Simulation summary

Q: What does AM05 give for Mn3Sn in Fm-3m, no. 225 (remark: not the ground state)?
A: The density of states N(E) averaged over approximately E_F ± 0.2 eV is 1.345 states/eV per atom, the mean carrier speed at the Fermi energy is 2.339 10⁵ m/s, the spin polarisation of the electronic states near the Fermi level is -54.51 % and the maximum local spin moment is 3.234 Bohr magnetons.
Measurements on Mn3Sn (P63/mmc) find an ordered moment of 2.54 μB (single crystal, for Mn, single-crystal neutron diffraction at 300 K).

Task: estimate the DFT-LDA result for the (110) ZrPd2In surface in P4/mmm, no. 123 (t_film = 7.2 Å).
Answer: density of states N(E) averaged over approximately E_F ± 0.2 eV 0.779 states/eV per atom

Q: What does SCAN+rVV10 give for LaZn3Al in I4mm, no. 107?
A: The density of states N(E) averaged over approximately E_F ± 0.2 eV is 0.395 states/eV per atom.

Q: What does optB86b-vdW give for the (10-10) PdAu3 surface in P63/mmc, no. 194 (t_film = 9.8 Å)?
A: The density of states N(E) averaged over approximately E_F ± 0.2 eV is 0.323 states/eV per atom.

Task: estimate the rSCAN result for Ta2WIr in Fm-3m, no. 225 (remark: doubtful).
Answer: density of states N(E) averaged over approximately E_F ± 0.2 eV 0.634 states/eV per atom and mean carrier speed at the Fermi energy 4.587 10⁵ m/s

Q: What does BLYP+SOC give for MnNi5 in P-62m (-2.25% biaxial strain in the (0001) plane)?
A: The density of states N(E) averaged over approximately E_F ± 0.2 eV is 1.368 states/eV per atom, the maximum local spin moment is 2.723 Bohr magnetons and the largest single-atom μ_orb (magnitude) is 0.039 Bohr magnetons.

Q: What does PBEsol+SOC give for Ru7Co in Fm-3m, no. 225?
A: The density of states N(E) averaged over approximately E_F ± 0.2 eV is 1.056 states/eV per atom.

Task: estimate the DFT (r2SCAN) result for NaCl-type PuSb (biaxially strained by +2.25% in the (001) plane).
Answer: density of states N(E) averaged over approximately E_F ± 0.2 eV 1.348 states/eV per atom, mean carrier speed at the Fermi energy 1.529 10⁵ m/s, spin polarisation of the electronic states near the Fermi level 97.84 %, maximum local spin moment 4.950 Bohr magnetons, strain energy per atom -10.80 meV/atom and mean in-plane stress σ_∥ (positive = tensile) 2.873 GPa
As measured, unstrained PuSb (NaCl type, Fm-3m) has an ordered moment of 0.75 μB (for Pu, ferromagnetic phase).

Task: estimate the DFT (PBEsol) result for CoAg6 in R-3m, no. 166.
Answer: density of states N(E) averaged over approximately E_F ± 0.2 eV 0.528 states/eV per atom, spin polarisation of the electronic states near the Fermi level -48.73 % and maximum local spin moment 1.771 Bohr magnetons

Q: What does DFT (PBEsol) give for Ag8Al in I4/mmm, no. 139 (biaxially strained by +1.5% in the (110) plane)?
A: The density of states N(E) averaged over approximately E_F ± 0.2 eV is 0.284 states/eV per atom, the strain energy per atom is 2.465 meV/atom and the mean in-plane stress σ_∥ (positive = tensile) is 1.544 GPa.

Task: estimate the r2SCAN+rVV10 result for Hf2Zr2As in P-3m1.
Answer: density of states N(E) averaged over approximately E_F ± 0.2 eV 0.770 states/eV per atom

Q: What does DFT-LDA give for Pt3Cd in P-6m2, no. 187?
A: The density of states N(E) averaged over approximately E_F ± 0.2 eV is 1.041 states/eV per atom and the mean carrier speed at the Fermi energy is 3.864 10⁵ m/s.

Q: What does HSEsol give for VRuAgZn in F-43m, no. 216 (in the VRuRhZn lattice)?
A: The density of states N(E) averaged over approximately E_F ± 0.2 eV is 0.226 states/eV per atom, the spin polarisation of the electronic states near the Fermi level is -2.60 % and the maximum local spin moment is 1.700 Bohr magnetons.

Task: estimate the rVV10 result for Hf2NbSe2Te4 in P3m1.
Answer: density of states N(E) averaged over approximately E_F ± 0.2 eV 0.427 states/eV per atom

Task: estimate the HSE06+D3(BJ) result for GeSnS3Te in P3m1, no. 156 (biaxially strained by -0.5% in the (0001) plane).
Answer: density of states N(E) averaged over approximately E_F ± 0.2 eV 0.205 states/eV per atom, strain energy per atom 0.387 meV/atom and mean in-plane stress σ_∥ (positive = tensile) -0.658 GPa

Q: What does GAM give for Sc3CoAl3Ge2 in P-62m?
A: The density of states N(E) averaged over approximately E_F ± 0.2 eV is 0.417 states/eV per atom.

Task: estimate the DFT (r2SCAN) result for Cr2Ni3 in I4/mmm, no. 139.
Answer: density of states N(E) averaged over approximately E_F ± 0.2 eV 1.182 states/eV per atom

Q: What does DFT (PBEsol) give for the (110) ZrCu2Ga surface in Fm-3m, no. 225 (t_film = 8.7 Å)?
A: The density of states N(E) averaged over approximately E_F ± 0.2 eV is 0.452 states/eV per atom.

Q: What does DFT (PBEsol) give for BeCdPb2Bi4 in I-4?
A: The density of states N(E) averaged over approximately E_F ± 0.2 eV is 0.248 states/eV per atom, the Voigt–Reuss–Hill shear modulus is 11.66 GPa, the E_VRH is 31.71 GPa, the elastic tensor component C11 is 46.32 GPa, the elastic tensor component C12 is 32.63 GPa and the elastic tensor component C13 is 32.71 GPa.

Task: estimate the BEEF-vdW result for the (110) Cr2Ta2C3 surface in C2/m, no. 12 (t_film = 8.6 Å).
Answer: density of states N(E) averaged over approximately E_F ± 0.2 eV 0.750 states/eV per atom

Task: estimate the DFT (PBEsol) result for CaYB2S6 in R-3, no. 148 (pressurized to 2 GPa).
Answer: density of states N(E) averaged over approximately E_F ± 0.2 eV 0.677 states/eV per atom

Q: What does DFT (r2SCAN) give for PdPtAgGa in I4/mmm, no. 139 (biaxially strained by +2% in the (001) plane)?
A: The density of states N(E) averaged over approximately E_F ± 0.2 eV is 0.289 states/eV per atom, the strain energy per atom is 5.649 meV/atom and the mean in-plane stress σ_∥ (positive = tensile) is 2.657 GPa.

Q: What does optPBE-vdW give for GeO2 in Fm-3m?
A: The density of states N(E) averaged over approximately E_F ± 0.2 eV is 0.136 states/eV per atom and the energy relative to the C2/m phase is 534.5 meV/atom.

Q: What does hybrid DFT (HSE06) give for Ag2CuAl in Imm2, no. 44?
A: The density of states N(E) averaged over approximately E_F ± 0.2 eV is 0.223 states/eV per atom and the mean carrier speed at the Fermi energy is 12.67 10⁵ m/s.

Q: What does DFT (r2SCAN) give for LaAgAu2 in I4/mmm (on the lattice of LaRhAu2)?
A: The density of states N(E) averaged over approximately E_F ± 0.2 eV is 0.618 states/eV per atom and the mean carrier speed at the Fermi energy is 4.913 10⁵ m/s.

Task: estimate the AM05 result for Ag2In5 in C2/m.
Answer: density of states N(E) averaged over approximately E_F ± 0.2 eV 0.399 states/eV per atom

Q: What does DFT (PBEsol) give for GeSi6C in R3m (at 5 GPa)?
A: The density of states N(E) averaged over approximately E_F ± 0.2 eV is 0.073 states/eV per atom.

Q: What does r2SCAN+D3(BJ) give for a 2D slab of Ti2PSe2 (180°-twisted bilayer, Se-on-P stacking)?
A: The density of states N(E) averaged over approximately E_F ± 0.2 eV is 0.387 states/eV per atom and the interlayer binding energy of the bilayer is 0.472 J m-2.

Task: estimate the SCAN+rVV10 result for Fe7Si in I4/mmm, no. 139.
Answer: density of states N(E) averaged over approximately E_F ± 0.2 eV 0.669 states/eV per atom, spin polarisation of the electronic states near the Fermi level -44.89 % and maximum local spin moment 2.501 Bohr magnetons

Task: estimate the hybrid DFT (HSE06) result for the (110) VWSn surface in I4/mmm, no. 139 (t_film = 8.9 Å).
Answer: density of states N(E) averaged over approximately E_F ± 0.2 eV 0.364 states/eV per atom, spin polarisation of the electronic states near the Fermi level -47.36 % and maximum local spin moment 1.926 Bohr magnetons

Task: estimate the HISS result for Fe2NiSn in P4/mmm, no. 123.
Answer: density of states N(E) averaged over approximately E_F ± 0.2 eV 0.267 states/eV per atom, spin polarisation of the electronic states near the Fermi level -17.53 % and maximum local spin moment 3.278 Bohr magnetons

Q: What does BEEF-vdW give for NbGeO4 in Cmmm, no. 65?
A: The density of states N(E) averaged over approximately E_F ± 0.2 eV is 0.260 states/eV per atom.